DFT results

MgO4V3 (#12) by r2SCAN+U => maximum local moment m_max 2.19 μ_B, magnetization 0.00 T, energetic preference for ferromagnetism over the lowest-lying alternative ordering -291 meV per magnetic atom
3C-CSi (#216), uniaxial strain ε = +2% along [110] by PBE+D3 (remark: doubtful) => volume 10.5 Å^3/atom [experimental value: unstrained CSi (F-43m): volume 10.35 Å³/atom (diffraction)]
PbS2Ta (#194) by r2SCAN+rVV10 => bandwidth of hyperbolic dispersion 0.34 eV, metric chroma (C*) 1, L* 68, red–green coordinate a* 1, CIE b* -1, minimum ħω_p over polarizations 2.86 eV
HRhSc (#123) by PBEsol => magnetic moment 0.00 μB per atom
Ag5InLi2 (#139) by phonons alone in PBEsol, at 300 K => electron λ_mfp(300 K) 21.9 nm
PTa (#187), in the MoP lattice by PBEsol => mean nearest-neighbor separation 2.439 Å, mean distance d_avg of the 6 nearest atoms from the Ta site 2.439 Å
Mg2O4Si (#55), (010) surface, 13.2-Å-thick slab by PBEsol => mean nearest-neighbor separation 1.849 Å, film thickness measured between the outermost atomic centers 11.98 Å, shortest nearest-neighbor distance 1.721 Å
HgF2 (P42/mnm) by r2SCAN => theoretical density 7.91 g/cm³, ΔE vs. competing phases 50 meV per atom, cohesive energy of the solid 2.30 eV atom⁻¹ [experimental value: HgF2 (Fm-3m): cohesive energy 2.25 eV per atom (heats of formation)]
zinc-blende AlSb, under an applied pressure of 1 GPa by PBE+SOC => computed VBM–CBM gap 1.03 eV [experimental value: AlSb (zincblende, F-43m) at ambient pressure: band gap 1.58 eV (300 K)]
AgP2 (P21/c) by HSE06 => magnetic moment 0.00 μB per atom
As2GaIr4KZn (#123) by r2SCAN => theoretical density 11.21 g/cm³, ΔE vs. competing phases 91 meV per atom, cohesive energy of the solid 4.77 eV atom⁻¹, DOS at EF 0.38 per eV per atom
BaF6Ti (#132) by r2SCAN => theoretical density 3.94 g/cm³, ΔE vs. competing phases 39 meV per atom, cohesive energy of the solid 5.43 eV atom⁻¹
CdPbTe2 (#160), free-standing 2D crystal, 1L nanosheet by LDA => cleaving energy 0.23 J/m²
Rb2LiVCl6 (R-3m) by r2SCAN+U => theoretical density 2.92 g/cm³, ΔE vs. competing phases -14 meV per atom
rhombohedral FNdO by r2SCAN+rVV10 => heat of formation -4.16 eV atom⁻¹ [experimental value: formation enthalpy -1202 kJ/mol (powder, 298 K, oxide melt drop solution calorimetry)]
CuKTe2Zn (#8) by r2SCAN+rVV10 => magnetic moment 0.00 μB per atom
La2SnTe4 (#122) by r2SCAN+rVV10 => magnetic moment 0.00 μB per atom
B20 AlPt (#198) by PBEsol => magnetic moment 0.00 μB per atom
AuKNa (#62) by r2SCAN => minimum ħω_p over polarizations 2.68 eV, total solar absorptance of a smooth, flat surface 47 %, plasmonic quality factor −ε1/ε2 at 633 nm 1.01, R(633 nm) 58 %, visible light transmittance of a film 10 nm thick 74 %
cubic AsB (#216), (111)-plane biaxial strain: +2.4% by PET-OMAD-S (machine-learned potential) => volume 14.2 Å^3/atom [experimental value: unstrained AsB (F-43m): volume 13.63 Å³/atom (diffraction)]
LiMnAs (P4/nmm), neutral C interstitial, 24-atom cell by PBE => density of states within about 0.4 eV of the Fermi energy 0.242 states/eV per atom, net spin magnetic moment per cell 0.000 μ_B, maximum spin magnetic moment on a single atom 3.723 μ_B
TiP2Se2S4 (Fdd2), gap: HSE06, wavelength: 589, thickness: 500 by an independent-particle absorption spectrum (r2SCAN+rVV10, shifted to HSE06's gap) => computed energy of the absorption threshold above the fundamental gap 0.01 eV, index of refraction at 589 nm 3.23, birefringence value (Δn) at λ = 589 nm 0.766
wurtzite BeO (#186), under an applied pressure of 6 GPa by WC => me* 0.56 m0
hcp Ti, under an applied pressure of 12 GPa by PBE => ρ0λ along c 8.930 10⁻¹⁶ Ω m²